DFT results

crystal; space group; case; method; average volume per atom [Å^3/atom]; observed
Cu2Au5Al2; P1; -; DFT-r2SCAN; 15.6; -
orthorhombic ordered Ba0.5Ca0.5Mg2Sb2; Cmmm, #65; (1+1) SL; PET-OMat-S (machine-learned potential); 29.9; -
Ba4LuMn3O12; R-3m; -; r2SCAN+U; 13.7; -
monoclinic La2Zn; C2/m, #12; -; DFT-r2SCAN; 30.1; -
Sc3Fe2RhGe3; Amm2; -; DFT-r2SCAN; 16.2; -
Ca3HgO; Pm-3m; -; DFT-r2SCAN; 22.4; -
monoclinic Na5Mo2F13; C2/m, #12; -; r2SCAN+U; 12.8; -
tetragonal Mg3Zr4N7; I4/mmm, #139; -; DFT-PBEsol; 11.3; -
trigonal TlBiMnBr6; P-31c, #163; -; r2SCAN+U+rVV10; 34.5; -
tetragonal Ta8Ru3Zn; P4/mmm, #123; -; DFT-r2SCAN; 16.5; -
C40 TaSi2; P6422; -; DFT-PBEsol; 14.3; volume 14.47 Å³/atom (diffraction)
tetragonal K4TlI5; I4/m, #87; -; r2SCAN+rVV10; 42.8; -
LiV2Co2Pd7; P4/mmm; -; DFT-PBEsol; 13.3; -
Cs4BaSr3Bi4; I-42m; +0.8% biaxial strain in the (001) plane; DFT-r2SCAN; 52.4; -
La4SeS3O4; Cm; at 4 GPa; DFT-PBEsol; 18.5; -
tetragonal AgGa5; P4/mmm, #123; -; DFT-r2SCAN; 17.5; -